{"compound": "SnInPt2Ba2Ge4", "space_group": "P4mm, #99", "system": "superlattice, 2/2 stacking", "method": "DFT (PBEsol)", "volume per atom [Å³ per atom]": 22.9}
{"compound": "RuLuGe", "space_group": "Pnma, #62", "measured": "volume 17.81 Å³/atom (diffraction)", "method": "DFT (r2SCAN)", "volume per atom [Å³ per atom]": 17.8}
{"compound": "MoSeTe", "space_group": "P-3m1, #164", "method": "optB88-vdW", "volume per atom [Å³ per atom]": 23.4}
{"compound": "Sn2Mg2Sr", "space_group": "I4/mmm, #139", "method": "DFT (r2SCAN)", "volume per atom [Å³ per atom]": 28.2}
{"compound": "NbNaCsF6", "space_group": "P-31c, #163", "method": "DFT (r2SCAN)", "volume per atom [Å³ per atom]": 20.6}
{"compound": "WAg2Ni2", "space_group": "C2/m", "system": "-1% biaxial strain in the (001) plane", "method": "DFT (r2SCAN)", "volume per atom [Å³ per atom]": 14.2}
{"compound": "Ga3InSe6", "space_group": "P32, #145", "method": "r2SCAN+rVV10", "volume per atom [Å³ per atom]": 25.7}
{"compound": "Ru4Sc5Ge", "space_group": "P4/mmm, #123", "method": "DFT (r2SCAN)", "volume per atom [Å³ per atom]": 16.7}
{"compound": "HfAg2Cl6", "space_group": "R-3, #148", "method": "rev-vdW-DF2", "volume per atom [Å³ per atom]": 23.9}
{"compound": "Bi2La4N2S", "space_group": "C2/m, #12", "method": "r2SCAN+rVV10", "volume per atom [Å³ per atom]": 27.7}
{"compound": "Cu2PdMg3Y3", "space_group": "P-62m, #189", "method": "DFT (r2SCAN)", "volume per atom [Å³ per atom]": 21.5}
{"compound": "RhZrSi", "space_group": "Pnma, #62", "method": "DFT (r2SCAN)", "volume per atom [Å³ per atom]": 16.0}